As measured, Cu2SrSi2 (I4/mmm) has a volume of 17.64 Å³/atom (diffraction). We ran r2SCAN on Cu2SrSi2 (space group I4/mmm) and found that its cell volume per atom is 17.2 Å³ per atom.

When CaIrNi (space group Imma) is calculated with optPBE-vdW, the cell volume per atom is 16.9 Å³ per atom.

We ran PBEsol on CaBeSSe (space group P3m1) and found that its cell volume per atom is 22.5 Å³ per atom.

When Zr2Al4C5 (R3m) is measured, the volume is 11.86 Å³/atom (diffraction). We ran MACE-MPA-0 (machine-learned potential) on Zr2Al4C5 (space group R-3m) and found that its cell volume per atom is 12.2 Å³ per atom.

We ran PBEsol on NiAuCuIn (space group P42/mmc) and found that its cell volume per atom is 14.5 Å³ per atom.

When AlCoMg30O32 (space group P4/mmm) is calculated with r2SCAN+U, the cell volume per atom is 9.3 Å³ per atom.

We ran r2SCAN on Ga5IrSc3 (space group Amm2) and found that its cell volume per atom is 17.4 Å³ per atom.

We ran r2SCAN on Sn10Rh4Pr5 (space group P4/mbm) and found that its cell volume per atom is 24.5 Å³ per atom.

We ran PBEsol on AlNiCoSi2 (space group P2/c) (2/2 SL) and found that its cell volume per atom is 12.3 Å³ per atom.

We ran r2SCAN+D3(BJ) on ordered Hf0.8Zr0.2S0.2Se1.8 (space group Cm) and found that its cell volume per atom is 24.9 Å³ per atom.

We ran r2SCAN+D3(BJ) on Li2TeCl6 (space group P-31m) (uniaxially strained by +3% along [1-100]) and found that its cell volume per atom is 23.2 Å³ per atom.

When Sr2YAlO5 (space group P21/c) is calculated with r2SCAN, the cell volume per atom is 14.1 Å³ per atom.

We ran SevenNet-l3i5 (machine-learned potential) on Co2ZrBSi (space group I4mm) and found that its cell volume per atom is 11.9 Å³ per atom.

We ran PBEsol on Zn5CaAs4 (space group P-3m1) and found that its cell volume per atom is 19.1 Å³ per atom.

When Sn2Ca6NF (space group Fm-3m) is calculated with B3PW91, the cell volume per atom is 23.7 Å³ per atom.

When PdGeSb (space group P21/c) is calculated with r2SCAN, the cell volume per atom is 20.5 Å³ per atom.

When CaNi2Si2N (space group I4/mmm) is calculated with MS-PBEl, the cell volume per atom is 13.8 Å³ per atom.

We ran r2SCAN+U on Mg7RhMo16O32 (space group I-42m) and found that its cell volume per atom is 12.2 Å³ per atom.

We ran r2SCAN+rVV10 on YTlGeSe3 (space group P2_1/m) and found that its cell volume per atom is 28.7 Å³ per atom.

When CaScOsO6 (space group P-31c) is calculated with r2SCAN, the cell volume per atom is 13.0 Å³ per atom.

We ran r2SCAN on ordered Hf0.5Zr1.5Re3Zn (space group P3m1) and found that its cell volume per atom is 17.1 Å³ per atom.

We ran r2SCAN on Au3Ge (space group Pmmn) and found that its cell volume per atom is 18.6 Å³ per atom.

When Ga2WTi2 (space group P4/mbm) is calculated with r2SCAN, the cell volume per atom is 15.6 Å³ per atom.

We ran MACE-MPA-0 (machine-learned potential) on Pt2TiSc3 (space group P4/mmm) and found that its cell volume per atom is 18.5 Å³ per atom.

When B3Al4As6Sb (space group Imm2) is calculated with PET-MAD-S 1.6 (machine-learned potential), the cell volume per atom is 19.4 Å³ per atom.

When La2PtTe (space group R-3m) is calculated with HISS, the cell volume per atom is 31.3 Å³ per atom.

Measurements on unstrained Ta3B4 (Immm) find a volume of 10.30 Å³/atom (diffraction). When Ta3B4 (space group Immm) (+0.75% uniaxial strain along [001]) is calculated with r2SCAN, the cell volume per atom is 10.4 Å³ per atom.

When Ni3Co3Ge2Si4 (space group Pm) (at 16 gigapascals) is calculated with BEEF-vdW, the cell volume per atom is 11.1 Å³ per atom.

When VCuO3 (space group C2/c) is calculated with r2SCAN+rVV10, the cell volume per atom is 11.7 Å³ per atom.

We ran HSE06 on In2Ga2BN5 (space group Imm2) and found that its cell volume per atom is 11.5 Å³ per atom.

We ran r2SCAN on HfTiZr2Ni2Si6 (space group Cm) and found that its cell volume per atom is 15.6 Å³ per atom.

We ran r2SCAN+rVV10 on Bi2Cu2O5 (space group P42/m) and found that its cell volume per atom is 13.3 Å³ per atom.